Calculations on Na2Li2Sr2CaSi2N6 (Cm) with an estimate of Ce³⁺'s light (PBEsol ΔSCF and a learned potential's force constants) yield a predicted Stokes shift ΔS of the Ce³⁺ activator of 0.32 eV and an estimated bandwidth of each component of the Ce³⁺ emission doublet at 300 K of 234 meV. With an estimate of Ce³⁺'s light (r2SCAN+U ΔSCF and a learned potential's force constants), we obtain for orthorhombic BaSi2O5 (barium disilicate) (#62) a predicted Stokes shift ΔS of the Ce³⁺ activator of 0.23 eV and an estimated bandwidth of each component of the Ce³⁺ emission doublet at 300 K of 192 meV. Calculations on triclinic Li4Sr3CaGa3AlN8 (#2) with an estimate of Ce³⁺'s light (r2SCAN+U ΔSCF and a learned potential's force constants) yield a predicted Stokes shift ΔS of the Ce³⁺ activator of 0.22 eV and an estimated bandwidth of each component of the Ce³⁺ emission doublet at 300 K of 201 meV. Calculations on hexagonal Rb3GdSc2O6 (#182) with an estimate of Ce³⁺'s light (PBEsol ΔSCF and a learned potential's force constants) yield a predicted Stokes shift ΔS of the Ce³⁺ activator of 0.23 eV and an estimated bandwidth of each component of the Ce³⁺ emission doublet at 300 K of 211 meV. With an estimate of Ce³⁺'s light (r2SCAN+U ΔSCF and a learned potential's force constants), we obtain for BaBe2Si2O7 (Pmn21) a predicted Stokes shift ΔS of the Ce³⁺ activator of 0.13 eV and an estimated bandwidth of each component of the Ce³⁺ emission doublet at 300 K of 152 meV. With an estimate of Ce³⁺'s light (PBEsol ΔSCF and a learned potential's force constants), we obtain for monoclinic LiGd2SiB3O10 (#4) a predicted Stokes shift ΔS of the Ce³⁺ activator of 0.14 eV and an estimated bandwidth of each component of the Ce³⁺ emission doublet at 300 K of 167 meV.